CuAl2-type AgIn<sub>2</sub>, +1% uniaxial strain along [110]
functional: MACE-MPA-0 (machine-learned potential)
volume: 23 Å³ per atom
lab value: unstrained AgIn2 (I4/mcm): volume 22.17 Å³/atom (diffraction)

orthorhombic AlInSc<sub>2</sub> (Pmmm)
functional: MACE-MPA-0 (machine-learned potential)
lowest optical phonon at the zone centre (negative if imaginary): 117.0 cm⁻¹

tetragonal CeLi<sub>2</sub>NP (I4/mcm)
functional: r²SCAN
volume: 16 Å³ per atom

hexagonal MnO<sub>6</sub>SrW (P6<sub>3</sub>22)
functional: r²SCAN+U
remark: the magnetic order is undecided
net moment: 0.0 μB per atom

rhombohedral Ga<sub>4</sub>HgP<sub>4</sub>Se (R3m), (0001)-oriented surface, terminated by half a plane of Hg, with Se beneath, from the bulk band edges
functional: r²SCAN
surface electron affinity: 3.7 eV

cubic tungsten carbide (Fm-3m)
functional: WC
density of states within about 0.2 eV of the Fermi level: 0.549 states/eV per atom
mean Fermi velocity: 7.162 10⁵ m/s

monoclinic Al<sub>6</sub>MoTi<sub>4</sub>W (C2/m)
functional: r²SCAN
volume: 16 Å³ per atom

TaNbRu6 (P4/mmm)
functional: r²SCAN
resistivity at 300 K: 14 μΩ cm

Cu8Al2Si (C2/m)
functional: r²SCAN
absorption of a small sphere in water (400 to 700 nm): 20 μm²/μm³
absorption of a small sphere in water (700 to 1350 nm): 3.3 μm²/μm³

orthorhombic Au<sub>3</sub>BaGa<sub>2</sub> (Cmcm)
functional: r²SCAN
bulk modulus: 73 GPa

YScMg (Cmcm)
functional: r²SCAN
interband ε2 (3 eV): 8.0
interband ε2 (5 eV): 4.0

orthorhombic BeCsSe<sub>3</sub>U (Cmcm)
functional: HSE06
calculated band gap: 1.1 eV

NiSi2 on Si(111), with segregated Zn
functional: r²SCAN with HSE06 band edges
remark: this method failed its lab check
electron barrier: 0.71 eV
hole barrier: 0.41 eV

tetragonal AlGa<sub>2</sub>Sb<sub>3</sub> (I-4m2)
functional: r²SCAN+rVV10
hydrostatic bulk modulus: 56.5 GPa

monoclinic CoLa<sub>2</sub>S<sub>5</sub>Ti (P2<sub>1</sub>/c)
functional: r²SCAN+rVV10
net moment: 0.0 μB per atom

Ba3CaFe2O9 (P63/mmc), at 300 K
functional: r²SCAN+U
lattice thermal conductivity: 2.6 W/(m K)
isotopically pure lattice thermal conductivity: 2.7 W/(m K)
lattice thermal conductivity in 100 nm grains: 2.1 W/(m K)
lattice thermal diffusivity: 1.1 mm²/s
isochoric heat capacity: 2.42 MJ/(m³ K)
heat capacity weighted anharmonic linewidth percent of frequency: 2.0